| crystal | symmetry | case | functional | remark | theoretical electronic band gap [eV] | experiment |
|---|---|---|---|---|---|---|
| RbSbO2 | C2/c | - | DFT-HSE06 | - | 3.13 | - |
| TiOSe | P4/nmm | - | DFT-HSE06 | - | 1.19 | - |
| indium tin chloride (InSn2Cl5) | P21/c | - | DFT-HSE06 | - | 3.27 | - |
| LaBiOSe2 | P4/nmm | - | r2SCAN+rVV10 | - | 0.85 | - |
| tantalum tungsten nitride (Ta2WN3) | P-6 | cell parameters taken from Ta2NbN3 | DFT-PBEsol | - | 0.00 | - |
| Zr-In compound ZrIn | P4/mmm | - | DFT-r2SCAN | - | 0.00 | - |
| B20 ruthenium monosilicide | - | - | HSE06@PBE | - | 0.52 | band gap 0.31 eV (activated resistivity) |
| calcium chloride | P-62m | - | DD-RSH-CAM | - | 7.59 | CaCl2 (Pnnm): band gap 10.5 eV (single crystal, XPS and quantum yield) |
| CuAs2F7 | Cm | - | DFT-HSE06 | - | 3.87 | - |
| ScAl(OH)6 | Pc | - | DD-r2SCANH | - | 9.03 | - |
| TaNb2W3C5 | Cm | +2% biaxial strain in the (010) plane, other dimensions held | DFT-r2SCAN | - | 0.00 | - |
| gallium aluminum nitride (GaAlN2) | R3m | (0001) in-plane biaxial strain of +1.6%, no out-of-plane cell relaxation | rev-vdW-DF2 | - | 2.43 | - |
| boron phosphide | P63/mmc | - | PBE+D3 | - | 0.00 | BP (zinc blende, F-43m): band gap 2.0 eV |
| Sr2Ni2O3F2 | Fmmm | - | DFT-HSE06 | - | 1.58 | - |
| AlB2-type titanium diboride | - | -4.5% biaxial strain parallel to (0001) | DFT-PBEsol | - | 0.00 | unstrained TiB2 (P6/mmm): band gap 0 eV (a metal, no gap) |
| PrNi5 | P6/mmm | - | DFT-r2SCAN | 4f levels left out | 0.00 | band gap 0 eV (hexagonal, a metal, no gap) |
| lithium barium tin sulfide (Li2BaSnS4) | I-42m | - | DFT-HSE06 | - | 3.58 | band gap 3.07 eV (tetragonal) |
| AgAu2 | I4/mcm | - | PW91 | - | 0.00 | - |
| Ag3GaBr2Cl4 | P31m | - | DFT-HSE06 | - | 3.34 | - |
| Cs2MgHgF6 | Fm-3m | - | DD-RSH-CAM with spin-orbit coupling | - | 8.44 | - |
| cadmium zinc sulfide (CdZnS2) | R3m | cell parameters taken from CdZnSe2 | DFT-PBE | - | 0.92 | - |
| Rb2Lu3SbS4 | R-3m | - | DFT-r2SCAN | - | 0.21 | - |
| silicon carbide | P3m1 | - | GW (G0W0@PBE) | - | 1.30 | SiC (6H): band gap 3.0 eV (approximate value) |
| half-Heusler ScNiSb | F-43m | +2.4% uniaxial strain along [001] | GW (G0W0@PBE) | - | 0.59 | unstrained ScNiSb (F-43m): band gap 0.38 eV (Arrhenius fit of resistivity) |